Computed values

MgAu6In (space group Amm2) was studied in r²SCAN, where its density of states at the Fermi level with spin-orbit coupling equals 0.30 per eV per atom.
A nearest-neighbor Sc_Hf–F_O pair in monoclinic hafnium(IV) oxide (space group P21/c) was studied in r²SCAN, where its energy of the lowest-lying structure found with net charge 0 and pair distance 4.87 Å, referenced to the closest pair equals 0.33 eV and its energy of the lowest-lying structure found with net charge 0 and pair distance 4.98 Å, referenced to the closest pair equals 0.35 eV.
monoclinic Pd3Sn2Te2 (space group P21/c) was studied in r²SCAN, where its mean Pd Bader volume equals 19.4 Å³, its mean Sn Bader volume equals 22.9 Å³ and its mean Te Bader volume equals 27.7 Å³.
triclinic Ag3Mn(PO4)2 (space group P-1) was studied in HSE, where its magnitude of the largest Mn magnetic moment within atomic spheres equals 3.34 Bohr magnetons.
When unstrained K3BiAs6Se12 (P-3) is measured, a = 9.748, c = 7.652 Å (single crystal). K3BiAs6Se12 (space group P-3) (+2% uniaxial strain along [1-100]) was studied in r²SCAN, where its c-axis lattice parameter equals 7.830 angstrom, its ρ_calc equals 4.283 g cm⁻³, its nearest-neighbor distance averaged over all atoms equals 2.561 angstrom, its minimum distance from K to its nearest neighbors equals 3.291 angstrom, its maximum first-shell bond length around potassium equals 4.136 angstrom and its strain averaged over the two transverse directions equals -0.418 %.
orthorhombic Mg3Hf5 (space group Pmm2) was studied in r²SCAN, where its Hf 5d projected DOS at the Fermi level (states/eV per Hf atom) equals 0.84.
Within r²SCAN, orthorhombic Rb2MoO3(SeO3) (space group Pnma) is found to have a hull distance of 0.0 meV/atom, a cohesive energy of 4.52 eV per atom and a ρ_calc of 4.20 g cm⁻³.
AlN(10-10) deposited on Cu2HgSiS4(110) was studied in r²SCAN+rVV10, where its interfacial work of separation equals 0.90 J/m², its shortest interatomic distance across the interface equals 1.98 angstrom and its interface dipole potential equals -0.77 eV.